DFT results

Task: estimate the r2SCAN result for tetragonal Ca2PtAu3Al4 (P-4m2, tetragonal).
Answer: volume 19.8 Å³ per atom

Q: What does r2SCAN give for double perovskite Sr2InNbO6 (P2_1/c, monoclinic)?
A: The volume is 13.4 Å³ per atom.
Experimentally, Sr2InNbO6 (P21/c) has a volume of 13.36 Å³/atom (diffraction).

Task: estimate the r2SCAN+rVV10 result for orthorhombic Cs2RbInAs2 (Ibam, orthorhombic).
Answer: volume 37.5 Å³ per atom

Task: estimate the r2SCAN+rVV10 result for trigonal AgTa2S4 (P-3m1, trigonal).
Answer: volume 18.2 Å³ per atom

Q: What does rev-vdW-DF2 give for tetragonal LaYRu2Si2 (P4mm, tetragonal)?
A: The volume is 20.4 Å³ per atom.

Q: What does GAM give for orthorhombic Hf5C4P (Immm, orthorhombic)?
A: The volume is 13.3 Å³ per atom.

Q: What does r2SCAN give for La2Au5Zn3 (Ibam)?
A: The volume is 20.9 Å³ per atom.

Task: estimate the r2SCAN+rVV10 result for rhombohedral Sn2Zn3SeTe4 (R-3m, rhombohedral).
Answer: volume 25.3 Å³ per atom

Q: What does r2SCAN+rVV10 give for tetragonal Cu2In3 (I4/mmm, tetragonal)?
A: The volume is 19.9 Å³ per atom.

Q: What does PBEsol give for orthorhombic TaAs2BiO10 (Fmm2, orthorhombic) (at 8 GPa)?
A: The volume is 11.2 Å³ per atom.

Q: What does r2SCAN give for tetragonal Rb2KZrOF5 (I4mm, tetragonal)?
A: The volume is 19.2 Å³ per atom.

Q: What does r2SCAN give for orthorhombic Zr3Pd (Cmcm, orthorhombic)?
A: The volume is 21.2 Å³ per atom.

Q: What does SOGGA give for Hg4Cd3Se2Te5 (R3m)?
A: The volume is 32.3 Å³ per atom.

Task: estimate the PET-OMat-S (machine-learned potential) result for tetragonal PbCd4S5 (I4/mmm, tetragonal).
Answer: volume 22.2 Å³ per atom

Task: estimate the r2SCAN+U result for tetragonal Cu8NiTa10F60 (I4/m, tetragonal).
Answer: volume 24.4 Å³ per atom

Q: What does HSE06 give for orthorhombic La4CoO8 (Cmmm, orthorhombic)?
A: The volume is 13.7 Å³ per atom.

Task: estimate the r2SCAN result for orthorhombic Si2Se (Cmce, orthorhombic).
Answer: volume 21.2 Å³ per atom

Q: What does LDA give for NaBrF2 (R-3m) (at 10 GPa)?
A: The volume is 14.0 Å³ per atom.

Q: What does BKS (force field) give for moganite (silica) (C2/c, monoclinic) (+1.5% uniaxial strain along [100])?
A: The volume is 12.2 Å³ per atom.
In the lab, unstrained SiO2 (C2/c) shows a volume of 12.67 Å³/atom (298 K, diffraction).

Q: What does r2SCAN+rVV10 give for SnGe3Se4 (Cm)?
A: The volume is 28.9 Å³ per atom.

Task: estimate the r2SCAN result for rhombohedral BeHg3TeS3 (R3m, rhombohedral) (-1.6% uniaxial strain along [1-100]).
Answer: volume 24.7 Å³ per atom

Task: estimate the r2SCAN result for rhombohedral ScPd6In8 (R-3, rhombohedral).
Answer: volume 20.0 Å³ per atom

Task: estimate the r2SCAN result for monoclinic BaAg4PbGe2S8 (C2, monoclinic).
Answer: volume 23.3 Å³ per atom

Task: estimate the r2SCAN result for cubic MnNiRuSn (F-43m, cubic).
Answer: volume 14.5 Å³ per atom